Calculated properties

MgSnO2(010) slab [P2_1/m, #11], 7.1 Å film by PBEsol → surface electron affinity 2.91 eV
Sr2PI [R-3m, #166] by PBEsol (remark: without LO-TO splitting) → highest zone-center phonon 224 cm⁻¹
NiAs-type chromium monoantimonide [P6_3/mmc, #194] by PBE → density 7.11 g/cm³, energy above competing phases 55 meV/atom, cohesive energy 3.35 eV/atom, states at Fermi level 0.38 per eV per atom; vs experimental value: density = 7.11 g/cm³
double half-Heusler Ti2FeNiSb2 by HSE06 → computed band gap 1.05 eV
LiIrIn2 [Fm-3m, #225] by LAK (remark: doubtful: it includes the strain energy of another functional's geometry) → formation energy -0.39 eV per atom
lead zirconate titanate 50/50 (Pb2ZrTiO6) [I4mm, #107] by HSE06 → computed band gap 3.64 eV
rubidium silicate (Rb2SiO3) [Cmcm, #63] by HSE06 → formation energy -2.32 eV per atom; vs experimental value: Rb2SiO3 (phase not stated): formation enthalpy = -352.8 kcal/mol (single crystal, 298 K)
aluminium monoxycarbide (Al2CO) [Pmc2_1, #26] by HSE06+D3 → magnetic moment 0.00 μB per atom
Mn2FeAsO8 [Immm, #71] by r2SCAN+U → largest atomic moment 3.93 μB, magnetisation 0.00 T, lead of parallel spins over the best other order -19 meV per magnetic atom
MgCoFe4O8 [F-43m, #216] by r2SCAN+U → magnetic moment 1.21 μB per atom
Ca5ZnPb3 [P63/mcm] by r2SCAN → density 5.51 g/cm³, energy above competing phases 52 meV/atom, cohesive energy 2.85 eV/atom, states at Fermi level 0.73 per eV per atom
ScNb4 [P4/nmm] by PBE → magnetic moment 0.00 μB per atom
Yb2InGe2 [P4/mbm, #127] by PBEsol → mean linear thermal expansion at 300 K in the full quasi-harmonic approximation by PBEsol 20.1 10⁻⁶/K, share of the other modes' expansion at 300 K that stiffening modes cancel, by PBEsol 0.0 %, product of the bulk modulus at 0 K and the squared mean linear expansion at 300 K by PBEsol 20.0 J/(m³ K²)
Zr6SiI12 [R-3] by r2SCAN+rVV10 → density 5.52 g/cm³, energy above competing phases 65 meV/atom, cohesive energy 4.11 eV/atom
Li5Cu9Al2Si4 [P-4m2] by PBEsol → magnetic moment 0.00 μB per atom
HfONH [Pnma, #62] by r2SCAN+D4 → density 9.34 g/cm³
Au3AsSe3 [R3c, #161] by r2SCAN+rVV10 → volume 23.3 Å³ per atom
RaZnOTe [Cmcm] by r2SCAN → volume 24.9 Å³ per atom
Pd7Pt2Pb [Cmmm] by PBE → computed band gap 0.00 eV
ilmenite CdTiO3 [R-3] by PBEsol → lowest optical phonon at the zone centre (negative if imaginary) 111.8 cm⁻¹, mean lattice thermal conductivity at 300 K 5.731 W/(m K), lattice thermal conductivity across the c axis at 300 K 5.928 W/(m K), lattice thermal conductivity along the c axis at 300 K 5.336 W/(m K), mean lattice thermal conductivity at 300 K with a single isotope of each element 5.778 W/(m K)
RbClF4 [I4/mcm, #140] by r2SCAN+rVV10 → magnetic moment 0.00 μB per atom
TiAg [P-3m1, #164] by EAM (force field) → volume 17.7 Å³ per atom; vs experimental value: TiAg (P4/mmm): volume = 17.17 Å³/atom (diffraction)
TaO(PO4) [Imm2] by r2SCAN → static dielectric constant 16.2
Rb5Ba2O [I-4m2] by r2SCAN+rVV10 → magnetic moment 0.00 μB per atom